Calculated properties

With r²SCAN, we obtain for ZrTiMo14 (Cmmm) a hyperbolic window width of 0.00 eV and an avg. Im ε_inter for λ from 800 to 2500 nm of 43.
With HSE, we obtain for the (100) face of Sr₂Ca₂SbBiO (I4mm) (slab thickness = 4.8 Å) a calculated direct gap Eg,dir of 0.956 eV.
With r²SCAN, we obtain for Ir₃Zn₈ (C2/m) a shear modulus of 61.3 GPa, a Young's modulus of elasticity of 163 GPa, a transverse contraction ratio of 0.33, a density ρ of 12.2 g/cm³, a bulk modulus −V(∂P/∂V) of 156 GPa and a universal anisotropic index of 2.7.
Calculations on Na₂Mo₂O₇ (Cmce) with r²SCAN yield a volume per atom of 14 Å³/atom.
With r²SCAN, we obtain for a neutral vacancy on the nitrogen sublattice (VN) in Si₂(CN₂)N₂ (Aea2) (Wyckoff position 8b (0.03, 0.09, 0.06), in the N-rich limit) an unrelaxed E_form of 4.25 eV and a ΔM_tot of 1 μ_B.
Calculations on MgTiF6 (Fm-3m) (on the lattice of MgHfF6) with LDA yield a calculated direct gap Eg,dir of 4.571 eV.
Calculations on the (110) face of ZnSnP₂ (P-4m2) (terminated by half a plane of P over ZnSn, from the bulk band edges) with r²SCAN yield a VBM depth below vacuum of 5.4 eV. Experimentally, ZnSnP2 (I-42d) has a surface ionisation energy of 5.2 eV.
Calculations on Mg₂HgZn₂Se₅ (I-4m2) with HSE yield a ΔEf of -1.0 eV atom⁻¹.
With r²SCAN+U, we obtain for LiMn₂SnO₆ (P1) an average net Bader charge per Li atom of 0.91 e, an average net Bader charge per Mn atom of 1.93 e, an average net Bader charge per Sn atom of 2.53 e and an average net Bader charge per O atom of -1.22 e.
Calculations on CaFe2O4-type BaLa₂O₄ with r²SCAN yield a volume per atom of 18 Å³/atom.
Calculations on the (10-1) face of In₂Te₅ (C2/m) (terminated by half a plane of Te over Te and Te, from the bulk band edges) with HSE yield a surface electron affinity χ of 4.1 eV.
With r²SCAN+U+rVV10, we obtain for Cu₂VO₅ (P2₁/c) a ΔEf of -1.3 eV atom⁻¹.